Calculated properties

ordered Hf0.5Ti0.5N (space group P63/mmc, no. 194); r2SCAN meta-GGA; D(E_F): 0.034 per eV per atom
sodium iron double tungstate (space group P2/c, no. 13); HSE06 hybrid DFT; largest magnitude of the magnetisation integrated over one Fe-centred atomic sphere: 4.00 μB; largest magnitude of the magnetisation integrated over one O-centred atomic sphere: 0.12 μB [expt.: ordered moment 4.5 μB (single crystal, for Fe, 1.6 K, single-crystal neutron diffraction)]
MgSi2O5 (space group P-1); HSE06 hybrid DFT; calculated bandgap energy: 6.92 eV
Cr5O12 (space group Pbcn, no. 60); r²SCAN+U; hole eff. mass (c direction): 22 mₑ; a-axis hole mass m_h,a: 24 mₑ; b-axis hole effective mass: 28 mₑ
Sc2FeB6 (space group Pbam); r2SCAN meta-GGA; number of 3d electrons per scandium atom in filled states: 1.8; occupied Sc 3d band center relative to the Fermi level: -3.58 eV; number of 3d electrons per iron atom in filled states: 6.8; occupied Fe 3d band center relative to the Fermi level: -2.36 eV; number of 2p electrons per boron atom in filled states: 2.6; occupied B 2p band center relative to the Fermi level: -4.75 eV
LaCu2Ge2 (space group I4/mmm), (101) surface, ending in half a plane of La over Cu; r2SCAN meta-GGA; isotropic surface stress f (tensile positive): 1.0 N/m
amorphous Zn53In34Al13 oxide; r²SCAN+rVV10 (remark: a learned potential made the glass); glass-limit thermal conductivity at room temperature from Cahill's formula: 0.96 W/(m K); Cahill minimum lattice thermal conductivity κ_min at high temperature: 1.1 W/(m K); longitudinal speed of sound: 5.29 km s⁻¹; transverse elastic wave velocity: 2.63 km s⁻¹
CaAg2InF8 (space group P2/m); r2SCAN meta-GGA; Ag 4d PDOS at E_F (states/eV/Ag atom): 1.04; Ca 3d PDOS at E_F (states/eV/Ca atom): 0.008; In 5s PDOS at E_F (states/eV/In atom): 0.002; In 5p PDOS at E_F (states/eV/In atom): 0.006; F 2p PDOS at E_F (states/eV/F atom): 0.10